Calculated properties

formula & symmetry & case & theory & volume per atom [Å^3/atom] & experimental value \\
\hline
manganese tin oxide (Mn$_{2}$Sn$_{2}$O$_{5}$) & P$\bar{1}$, no. 2 & - & r2SCAN+U+rVV10 & 13.7 & - \\
Zn$_{6}$SSe$_{2}$Te$_{3}$ & Pm, no. 6 & (001) plane strained biaxially by +3% & Stillinger-Weber (force field) & 26.0 & - \\
strontium calcium lanthanum telluride (Sr$_{2}$CaLaTe$_{4}$) & P2/m, no. 10 & - & HSE06 & 35.0 & - \\
Sr4Ag3In & Pmm2 & - & r²SCAN & 32.8 & - \\
Ru2NiCuAl2 & P4mm & at 5 GPa & PET-MAD-S 1.6 (machine-learned potential) & 12.3 & - \\
stannite Cu2HgGeS4 & I-42m & +1% biaxial strain in the (110) plane & PET-OMAD-S (machine-learned potential) & 19.7 & unstrained Cu2HgGeS4 (I-42m): volume = 19.84 Å³/atom (diffraction) \\
enargite-type Cu$_{3}$PS$_{4}$ & - & - & r²SCAN & 17.1 & volume = 17.52 Å³/atom (diffraction) \\
luzonite (Cu$_{3}$AsS$_{4}$) & - & - & r²SCAN & 18.1 & Cu3AsS4 (Pmn21): volume = 18.46 Å³/atom (diffraction) \\
Ge4SnSSe4 & R3m & - & PBEsol & 22.3 & - \\
barium tantalum niobium oxide (BaTaNbO$_{6}$) & Cm, no. 8 & - & r²SCAN & 15.7 & - \\
hafnium gallium antimonide (HfGaSb) & P4/nmm, no. 129 & - & r2SCAN+SOC & 21.3 & - \\
RbKSeO$_{3}$ & P$\bar{3}$m1, no. 164 & - & r²SCAN & 19.8 & - \\